Simulation summary

In the lab, unstrained BaAlGeH (P3m1) shows a volume of 21.32 Å³/atom (300 K, diffraction). DFT-LDA gives BaAlGeH in P3m1 (+0.5% uniaxial strain along [0001]) a volume of 20.2 Å³ per atom.
r2SCAN meta-GGA predicts that NiScC2 in P4/nmm, tetragonal has a states at the Fermi level per eV per atom of its element (Sc 3d) of 0.42, a states at the Fermi level per eV per atom of its element (Ni 3d) of 0.81 and a states at the Fermi level per eV per atom of its element (C 2p) of 0.17.
r2SCAN+U predicts that MnLiNaCl4 in Imma, orthorhombic has a magnetic moment of 0.00 μB per atom.
r2SCAN+rVV10 gives Cd11Na3 in Immm, orthorhombic a bulk modulus of 41 GPa.
r2SCAN meta-GGA gives the (210) face of anglesite (PbSO4) in Pnma, orthorhombic (terminated by O over O and PbSO2, from the bulk band edges) a surface ionization energy of 7.79 eV.
r2SCAN+rVV10 with HSE06 band edges predicts that Sr on Au's site in Au2(SeO3)2(SeO4) in Cmc21 (in equilibrium with the phases into which the crystal would decompose) (remark: further charges may be stable) has a formation energy with Fermi level in mid gap of 2.95 eV.
r2SCAN meta-GGA predicts that AlZnMo4C2 in P-6m2, hexagonal has a colour CIELAB (L*) of 74, a colour CIELAB (a*) of 5, a colour CIELAB (b*) of 4 and a colour CIELAB (C*) of 7.
r2SCAN+U gives alpha-Cr2SrO4(011) (terminated by half a layer of O over Sr, from the bulk band edges) a surface electron affinity of 1.41 eV.
DFT-LDA gives Hg2Cd2S3Se in Pm, monoclinic ((010) in-plane biaxial strain of -2.25%) a volume of 24.0 Å³ per atom.
Measurements on CaSiO3 (wollastonite, P-1) find a Debye temperature of 594 K (from elastic constants). r2SCAN meta-GGA predicts that parawollastonite (CaSiO3) has a highest phonon frequency of 1135 cm-1, a highest longitudinal phonon frequency at gamma of 1135 cm-1, a mean phonon frequency of 458 cm-1, a Debye temperature of the mean phonon frequency of 879 K, a widest phonon gap of 153 cm-1 and a zero point energy of 85.2 meV/atom.
r2SCAN meta-GGA predicts that ZnNi2P in Pnma, orthorhombic (remark: metallic, and in good metals electrons carry most of the heat) has a bulk over shear modulus of 2.60, a longitudinal sound speed of 5.77 km/s, a transverse sound speed of 2.91 km/s, a mean sound speed of 3.26 km/s, a Debye temperature of 425 K and a minimum lattice thermal conductivity of 1.2 W/(m K).
r2SCAN+rVV10 gives F-43m ZnS(110) on Pnnm RuAs2(010) a work of separation of 1.25 J/m², a shortest distance across of 2.44 Å and an interface dipole of 0.31 eV.